First-principles data

compound & symmetry & case & method & γ$_{el}$ [mJ/(mol K²)] & observed \\
\hline
IrPd$_{8}$ & I4/mmm, no. 139 & lattice parameters set to IrFe$_{8}$ values & PBEsol+DMFT & 25.236 & - \\
D019 WCo$_{3}$ & - & under biaxial strain of +1.6% in the (10$\bar{1}$0) plane & PBEsol+DMFT & 18.924 & - \\
SrMoO$_{3}$ & Imma, no. 74 & - & PBEsol+DMFT & 5.915 & Sommerfeld coefficient 7.9 mJ/(mol K²) (roughly, from the heat capacity, on single crystals) \\
NbPtIn & P$\bar{6}$2m, no. 189 & - & PBEsol+DMFT & 7.728 & - \\
MgRuZn & Amm2, no. 38 & - & PBEsol+DMFT & 8.217 & - \\
V$_{2}$N & P4$_{2}$/mnm, no. 136 & - & PBEsol+DMFT & 9.432 & - \\
VTa$_{2}$SiC$_{4}$ & R3m, no. 160 & - & PBEsol+DMFT & 8.016 & - \\
MoAs & P-6m2 & -1% uniaxial strain along [0001] & PBEsol+DMFT & 2.478 & - \\